| Crystal | Space group | Case | Functional | Volume [Å^3/atom] | experimental value |
|---|---|---|---|---|---|
| Cs2S2O5 | P1, no. 1 | - | DFT-PBEsol | 23.0 | - |
| cobalt iron rhodium oxide CoFeRhO4 | P4122, no. 91 | - | r2SCAN+U | 10.9 | - |
| Fe-Sn compound Fe6Sn23 | Fm-3m, no. 225 | - | DFT-r2SCAN | 23.0 | - |
| lanthanum bismuth aluminum oxide LaBiAl2O6 | Imm2, no. 44 | -3% uniaxial strain along [100] | DFT-HSE06 | 10.7 | - |
| silver telluride AgTe | C2/m, no. 12 | - | r2SCAN+rVV10 | 25.4 | AgTe (Pnma): volume 25.74 Å³/atom (diffraction) |
| Pt-Ag compound PtAg | R-3m, no. 166 | - | DFT-r2SCAN | 16.1 | - |
| Hf-Pt-Zn compound HfPtZn2 | F-43m, no. 216 | - | DFT-HSE06 | 16.1 | - |
| RbLi2SeCl | I4mm | - | DFT-PBEsol | 23.6 | - |
| thallium molybdenum oxide Tl6Mo2O9 | Fm-3m, no. 225 | - | DFT-r2SCAN | 21.9 | - |
| Nb-Mo-Ru-Co compound NbMoRu2Co2 | P-6m2, no. 187 | 1 + 1 superlattice | DFT-r2SCAN | 13.3 | - |
| ZrSeTe | P3m1, no. 156 | - | r2SCAN+D3(BJ) | 28.2 | - |
| In4AlN3As2 | Cm, no. 8 | +2% uniaxial strain along [010] | DFT-PBEsol | 18.4 | - |